Computed values

formula  symmetry  case  method  result  measured
B20 NiSi  P213  -  PBEsol  average DOS within approximately ±0.2 eV of the Fermi level 0.337 states/eV per atom  -
TaFeAs  F-43m  -  r2SCAN  cell volume per atom 15.1 Å³/atom  -
Nb2PtGa  P4/mmm, No. 123  -  r2SCAN  number of electrons in occupied 4p states per Ga atom 2.3; centre of gravity of the occupied Ga 4p states with respect to the Fermi energy -3.43 eV  -
Ba3In2O6  I4/mmm, No. 139  +2% biaxial strain in the (110) plane  r2SCAN  unit-cell parameter a 4.221 Å; c 22.09 Å; theoretical density 6.229 g/cm3; average nearest-neighbor distance ⟨d_NN⟩ 2.276 Å; minimum first-shell distance around In 2.094 Å; largest In–ligand distance in the first coordination shell 2.150 Å  unstrained Ba3In2O6 (I4/mmm): a = 4.192, c = 21.689 Å (diffraction)